First-principles data

r2SCAN+rVV10 run on Rb2Li2PuSe4 (C2/m) finished: Rb 4p electron count per atom (filled states) = 6.0, barycentre of the filled part of the Rb 4p band referenced to the valence band edge Ev = -10.52 eV, Pu 6d electron count per atom (filled states) = 2.4, Pu 5f electron count per atom (filled states) = 5.1, barycentre of the filled part of the Pu 5f band referenced to the valence band edge Ev = -1.25 eV, Se 4p electron count per atom (filled states) = 4.9
DFT (PBEsol) run on spinel CdCr2Se4 (Fd-3m) finished: magnetic moment = 0.86 μ_B/atom [lab value: saturation moment per atom = 0.8571 μB (powder, SQUID magnetometry at low temperature)]
DFT (r2SCAN) run on Y2OS2 (P2_1/c, #14), for T = 600 K finished: frequency below which phonons contribute 50% of κL in 100 nm grains = 66 cm^-1, frequency below which phonons contribute 90% of κL in 100 nm grains = 191 cm^-1
hybrid DFT (HSE06) run on Pd(001)/GaAs(001) interface with Se on the As site, 1.56×10¹⁴ atoms/cm² (remark: a lone dopant may differ; an idealized interface; the same calculation in r2SCAN failed its lab check on Si and Ge) finished: energy change on moving the impurity from the main interface site to the As site in the bulk of GaAs = 1.13 eV, relative energy for As-site substitution in the fourth GaAs atomic layer (main interface site = 0) = 0.37 eV, energy difference ΔE (As site in the 2nd GaAs atomic plane minus main interfacial site) = 0.00 eV